First-principles data

We ran DFT (r2SCAN) on GaY3Te2 (Immm) and found that its cutoff MFP giving half of the total lattice thermal conductivity at 300 K by the BTE with the r2SCAN meta-GGA is 32.5 nm and its proportion of heat-carrying phonon scattering due to four-phonon interactions in an r2SCAN BTE calculation at 300 K is 13.2 %.
We ran r2SCAN+rVV10 on pyrite-type magnesium ditelluride (Pa-3) and found that its ρ is 5.31 g/cm³, its E_compound − E_competing phases is -27 meV/atom and its cohesive energy per atom is 2.97 eV per atom.
When amorphous AsTeSe (atomic ratio As:Te:Se = 25:49:26) is calculated with r2SCAN+rVV10 (remark: a learned potential made the glass), the mean Born effective charge of arsenic is 1.56 e, the mean Born effective charge of selenium is -1.40 e and the mean Born effective charge of tellurium is -0.07 e.
We ran r2SCAN+D3(BJ)-ATM on MoAl2Ba3O9 (P-3m1) and found that its m_e* is 1.39 mₑ.
When AcCs3As2O6 (P-3m1) is calculated with DFT (r2SCAN), the E_f is -2.16 eV per atom.
We ran r2SCAN+U+rVV10 shifted to the HSE06 gap on FeTe3O7Cl (P2_1/c) and found that its E_onset (direct absorption, α = 1/μm) is 3.40 eV, its theoretical onset energy in excess of the band gap E_g is 0.04 eV, its E_onset (direct absorption, α = 10/μm) is 3.92 eV, its absorption coefficient at 589 nm from direct transitions is 0.00 per μm and its ideal solar conversion efficiency of a 0.5 micron thick PV cell without phonon-assisted absorption is 1.7 %.
When mercury(I) tungstate (Hg2WO4) (C2/c) (temperature: 600, bands: hse06, carriers: holes, doping: 19) is calculated with AMSET without the carriers' screening of phonons (r2SCAN's bands fitted to HSE06's, with spin-orbit coupling), the μ_p at 600 K from AMSET is 4 cm2/V·s, the AMSET hole mobility along the second-best axis at 600 K is 3 cm2/V·s, the polar optical phonon (POP) fraction of intrinsic hole scattering at 600 K is 93 %, the Fröhlich scattering rate for holes in the pristine material at 600 K is 442.5 per ps, the AMSET carrier mobility at a p-type doping level of 10¹⁹ cm⁻³ and T = 600 K is 4 cm2/V·s and the hole conductivity σ_p from AMSET (10¹⁹ holes/cm³, 600 K) is 6 S/cm.
We ran DFT (r2SCAN) on Zn4Au3Ca2Ge (P-4m2) and found that its imaginary part of the interband dielectric function at 3 eV is 6.1 and its imaginary part of the interband dielectric function at 5 eV is 5.5.
We ran r2SCAN with HSE06 band edges on interstitial Si in Al2SiO5 (Pnnm) (in the growth that favours it most) and found that its energy of formation for net charge -2 with the electron chemical potential at the VBM is 16.45 eV and its energy of formation for net charge -3 with the electron chemical potential at the VBM is 23.19 eV.
When a (010)-oriented surface of NiLa4LiO8 (Cmmm) (terminated by 2 O, with 2 La beneath, from the bulk band edges) is calculated with hybrid DFT (HSE06), the VBM depth below vacuum is 5.48 eV.
We ran r2SCAN+rVV10 on NiSi (001)/ZnF2 (100) and found that its shortest distance across the interface is 1.64 Å and its interface dipole Δ is -1.33 eV.
When NbErSi (I4/mmm) (double counting: fixed, bands: r2scan, kelvin: 600) is calculated with r2SCAN+DMFT at 600 K with a fixed double counting, paramagnetic (remark: 4f levels left out; 4f moments left out), the paramagnetic DMFT band gap is 0.0 eV, the m*/m_DFT from DMFT is 1.03, the Sommerfeld parameter γ per f.u. in dynamical mean-field theory (DMFT) is 9.1 mJ/(mol K²), the largest persistent on-site moment along one axis in the paramagnetic DMFT solution is 0.13 μ_B and the largest instantaneous local magnetic moment along one axis from DMFT is 1.71 μ_B.
We ran DFT (r2SCAN) on AgSiBO4 (I-4) (remark: signs depend on the cell's orientation) and found that its piezo coefficient d14 is -0.2 pC/N, its piezo coefficient d15 is -1.0 pC/N, its piezo coefficient d31 is 0.5 pC/N and its piezo coefficient d36 is -4.7 pC/N.
When Heusler SnCuRh2 (at the r2SCAN geometry) is calculated with RPA (remark: from white Sn), the E_f is -0.44 eV per atom.
We ran hybrid DFT (HSE06) on YAgRbBr5 (C2/c) and found that its theoretical band gap E_g is 4.25 eV.
We ran DFT (r2SCAN) on SrGeTeO6 (P312) (remark: signs depend on the cell's orientation) and found that its electronic contribution to the Pockels coefficient r22 is 0.41 pm/V and its electronic contribution to the Pockels coefficient r41 is 0.00 pm/V.
When X2-yttrium oxyorthosilicate (at 300 kelvin) is calculated with DFT (r2SCAN), the lattice thermal conductivity along the a axis is 3.7 W/m-K, the lattice contribution to the b-axis thermal conductivity is 3.9 W/m-K and the lattice thermal conductivity along [001] is 3.6 W/m-K. In the lab, Y2SiO5 (C2/c) shows a thermal conductivity of 4.4 W/(m K) (monoclinic C, single crystal) and a thermal conductivity of 4.4 W/(m K) (295 K).
When Zn2PdRh (P4/mmm) is calculated with DFT (r2SCAN), the CIE 1976 lightness is 80, the CIELAB a* is -1, the yellowness (b*) is 7 and the chroma in the CIE L*a*b* colour space is 7.
We ran DFT (r2SCAN) on Ga4Ni3Y (P4/mmm) and found that its bare plasma frequency ω_pl is 5.77 eV, its Fermi-surface rms average of v_F is 6.01 ×10⁵ m/s, its ρ_0λ product is 9.25 ×10⁻¹⁶ Ω m², its minimum plasma frequency is 4.51 eV, its plasma frequency along the direction where it is highest is 6.30 eV and its ρ_0λ along the best axis is 7.96 ×10⁻¹⁶ Ω m².
When the (110) surface of CaAl4 (I4/mmm) is calculated with DFT (r2SCAN), the workfunction is 3.92 eV.
We ran r2SCAN+rVV10 on TaSi2 (10-10)/Zr3GeO8 (101) (remark: this method failed a lab check: work of separation) and found that its work of interfacial separation is 2.19 J m-2.
We ran DFT (r2SCAN) on Hf3NiPt2GaAl2 (Amm2) and found that its hafnium 5d density of states at the Fermi energy per eV per hafnium atom is 0.27, its nickel 3d density of states at the Fermi energy per eV per nickel atom is 0.15, its platinum 5d density of states at the Fermi energy per eV per platinum atom is 0.12, its gallium 4s density of states at the Fermi energy per eV per gallium atom is 0.015, its gallium 4p density of states at the Fermi energy per eV per gallium atom is 0.11 and its aluminum 3p density of states at the Fermi energy per eV per aluminum atom is 0.097.
When V5B2P (I4/mcm) is calculated with DFT (r2SCAN), the C11 is 547 GPa, the C12 is 108 GPa, the C13 is 126 GPa, the C33 is 480 GPa, the C44 is 218 GPa and the C66 is 188 GPa.
When R-3m CuAlO2(01-12) on Cmc21 BaMgF4(010) is calculated with r2SCAN+rVV10, the work of interfacial separation is 0.92 J m-2, the shortest distance across the interface is 1.94 Å and the interface dipole Δ is 1.41 eV.